By experiment, one obtains for CaPbF6 (Fm-3m, 32 atoms per cell, diffraction) a conventional cell volume of 608.9 Å³.
By experiment, one obtains for CsMoPO6 (Fddd, 144 atoms per cell, diffraction) a conventional cell volume of 2217 Å³.
Measurements on Ni2FeS4 (cubic, Fd-3m, 56 atoms per cell) yield a conventional cell volume of 847.7 Å³.
By experiment, one obtains for RbH (rock salt, Fm-3m, Z = 4, X-ray diffraction) a conventional cell volume of 220 Å³.
Measurements on NaTlO2 (R-3m, hexagonal axes, 12 atoms per cell, powder, diffraction) yield a conventional cell volume of 160.4 Å³.
Measurements on MnSb2O6 (chiral trigonal, P321, 27 atoms per cell, 300 K, powder diffraction) yield a conventional cell volume of 316.9 Å³.
By experiment, one obtains for Al4Cu9 (cubic P, P-43m, 52 atoms per cell) a conventional cell volume of 659.4 Å³.
Measurements on Lu2C3 (I-43d, 40 atoms per cell) yield a conventional cell volume of 518.7 Å³.
Measurements on Mg24Y5 (αMn type, I-43m, 58 atoms per cell) yield a conventional cell volume of 1424 Å³.
Measurements on NiSn (NiAs type, P63/mmc, 4 atoms per cell) yield a conventional cell volume of 72.73 Å³.
Measurements on TmH2 (β (fluorite), Fm-3m, 12 atoms per cell, 300 K) yield a conventional cell volume of 132.1 Å³.
Measurements on ErAl7Au3 (R-3c, hexagonal axes, 66 atoms per cell, diffraction) yield a conventional cell volume of 1161 Å³.
Measurements on Al3Ta (I4/mmm, Z = 2, diffraction) yield a conventional cell volume of 126.3 Å³.
By experiment, one obtains for CaCO3 (R-3c, hexagonal axes, Z = 6, diffraction) a conventional cell volume of 368.1 Å³.
By experiment, one obtains for Ce3Pd3Bi4 (I-43d, Z = 4, X-ray diffraction) a conventional cell volume of 1016 Å³.
By experiment, one obtains for NiWO4 (P2/c, Z = 2, diffraction) a conventional cell volume of 127.7 Å³.
Measurements on Li2WO4 (R-3, hexagonal axes, 126 atoms per cell, powder X-ray diffraction) yield a conventional cell volume of 1721 Å³.
Measurements on C12H18N4O6U (P-1, 41 atoms per cell, 173 K, diffraction) yield a conventional cell volume of 406.7 Å³.
Measurements on Sr2SnO4 (K2MgF4 type, I4/mmm, 14 atoms per cell) yield a conventional cell volume of 204.2 Å³.
Measurements on UB2Ru3 (P-3, 48 atoms per cell, diffraction) yield a conventional cell volume of 616.7 Å³.
Measurements on Fe4N (Pm-3m, Z = 1, powder, X-ray diffraction) yield a conventional cell volume of 54.82 Å³.
By experiment, one obtains for MnCu2GeS4 (Pmn21, 16 atoms per cell, single crystal, 293 K, single-crystal X-ray diffraction) a conventional cell volume of 311.1 Å³.
By experiment, one obtains for CuH20C6N4O6 (P-1, 37 atoms per cell, 167 K, diffraction) a conventional cell volume of 310.9 Å³.
By experiment, one obtains for Sb (R-3m, hexagonal axes, 6 atoms per cell) a conventional cell volume of 181.2 Å³.
Measurements on Nd3Os4Ge13 (Pr3Rh4Sn13 type, Pm-3n, Z = 2) yield a conventional cell volume of 748.9 Å³.
By experiment, one obtains for MnO (rock salt, Fm-3m, Z = 4) a conventional cell volume of 87.77 Å³.
By experiment, one obtains for Bi (R-3m, hexagonal axes, 6 atoms per cell, 4.2 K, X-ray diffraction) a conventional cell volume of 209.9 Å³.
Measurements on HoMn2 (Fd-3m, Z = 8, diffraction) yield a conventional cell volume of 421.9 Å³.
Measurements on MnRh (Pm-3m, Z = 1) yield a conventional cell volume of 28.21 Å³.
By experiment, one obtains for MnO (NaCl type, Fm-3m, Z = 4) a conventional cell volume of 86.64 Å³.
By experiment, one obtains for H8AuC6N4Cl5 (C2/c, Z = 4, 213 K, diffraction) a conventional cell volume of 1351 Å³.
By experiment, one obtains for TiTe (NiAs type (B8), P63/mmc, 4 atoms per cell) a conventional cell volume of 81.18 Å³.